First-principles data

| Compound | Space group | Theory | Result | measured |
|---|---|---|---|---|
| SrY<sub>2</sub>O<sub>4</sub> | Fd-3m, cubic | DFT-r2SCAN | shear modulus 41.1 GPa; E 110 GPa; transverse contraction ratio 0.34; ρ<sub>calc</sub> 4.68 g/cc; bulk modulus B 116 GPa; A^U 0.87 | SrY2O4 (Pnma): shear modulus 64 GPa (polycrystal, 99% dense, ultrasonic pulse-echo), Young's modulus 162 GPa (polycrystal, 99% dense, ultrasonic pulse-echo), density 5.28 g/cm³ (polycrystal, 298 K, 98.8% dense, geometric measurement) |
| GaNbO<sub>4</sub> | C2/m, monoclinic | DFT-r2SCAN | shear modulus 67 GPa; E 180 GPa | - |
| HfNbSi | P4/nmm, tetragonal | DFT-r2SCAN | shear modulus 52.1 GPa; E 141 GPa; transverse contraction ratio 0.36; ρ<sub>calc</sub> 9.35 g/cc; bulk modulus B 166 GPa; A^U 62 | - |
| Ba<sub>2</sub>ZnPN | P2<sub>1</sub>/m, monoclinic | r2SCAN+rVV10 | shear modulus 25.8 GPa; E 66.1 GPa; transverse contraction ratio 0.28; ρ<sub>calc</sub> 5.18 g/cc; bulk modulus B 49.6 GPa; A^U 0.52 | - |
| K<sub>2</sub>Mo<sub>2</sub>O<sub>7</sub> | P-1, triclinic | DFT-r2SCAN | shear modulus 16 GPa; E 41 GPa | - |
| NbCuSi | P4/nmm | DFT-r2SCAN | shear modulus 108 GPa; E 275 GPa; transverse contraction ratio 0.27; ρ<sub>calc</sub> 7.33 g/cc; bulk modulus B 195 GPa; A^U 0.38 | - |
| V<sub>2</sub>Pt<sub>9</sub>Al | P4/mmm, tetragonal | DFT-r2SCAN | shear modulus 105 GPa; E 278 GPa; transverse contraction ratio 0.32; ρ<sub>calc</sub> 17.7 g/cc; bulk modulus B 253 GPa; A^U 0.22 | - |
| Mg<sub>2</sub>AlNbO<sub>6</sub> | Pna2<sub>1</sub>, orthorhombic | DFT-r2SCAN | shear modulus 86 GPa; E 218 GPa | - |
| Cu<sub>4</sub>MnS<sub>5</sub> | I-4, tetragonal | DFT-r2SCAN | shear modulus 17.6 GPa; E 49.1 GPa; transverse contraction ratio 0.40; ρ<sub>calc</sub> 4.40 g/cc; bulk modulus B 80.1 GPa; A^U 1.3 | - |
| BeGa<sub>2</sub>GeN<sub>4</sub> | I-42m, tetragonal | r2SCAN+rVV10 | shear modulus 129 GPa; E 319 GPa | - |
| C<sub>2</sub>H<sub>6</sub>FeO<sub>6</sub> | P2<sub>1</sub>/c, monoclinic | r2SCAN+U+rVV10 | shear modulus 11.1 GPa; E 29.5 GPa; transverse contraction ratio 0.32; ρ<sub>calc</sub> 2.14 g/cc; bulk modulus B 27.0 GPa; A^U 0.77 | - |
| antiferroelectric NaCN | - | DFT-r2SCAN | shear modulus 13.1 GPa; E 33.5 GPa; transverse contraction ratio 0.28; ρ<sub>calc</sub> 1.73 g/cc; bulk modulus B 24.5 GPa; A^U 1.5 | NaCN (cubic, Fm-3m): density 1.6 g/cm³ |
| PdTe<sub>4</sub> | Pmna, orthorhombic | r2SCAN+rVV10 | shear modulus 11 GPa; E 31 GPa | - |
| InAlO<sub>3</sub> | Pna2<sub>1</sub>, orthorhombic | DFT-r2SCAN | shear modulus 60 GPa; E 156 GPa | - |
| ZnSn<sub>2</sub>O<sub>5</sub> | Cmcm, orthorhombic | DFT-r2SCAN | shear modulus 58 GPa; E 155 GPa | - |
| beta-CsBiS<sub>2</sub> | - | r2SCAN+rVV10 | shear modulus 10 GPa; E 27 GPa | - |
| K<sub>2</sub>SrBe<sub>2</sub>F<sub>8</sub> | R-3m, rhombohedral | DFT-r2SCAN | shear modulus 22.4 GPa; E 58.4 GPa; transverse contraction ratio 0.30; ρ<sub>calc</sub> 3.28 g/cc; bulk modulus B 49.5 GPa; A^U 0.35 | - |
| Ag<sub>8</sub>Zn<sub>3</sub>Sc<sub>4</sub>VF<sub>28</sub> | P-1, triclinic | DFT-r2SCAN | shear modulus 22 GPa; E 58 GPa | - |
| Sr<sub>6</sub>Al<sub>7</sub>O<sub>16</sub> | I-43d, cubic | DFT-r2SCAN | shear modulus 50 GPa; E 129 GPa | - |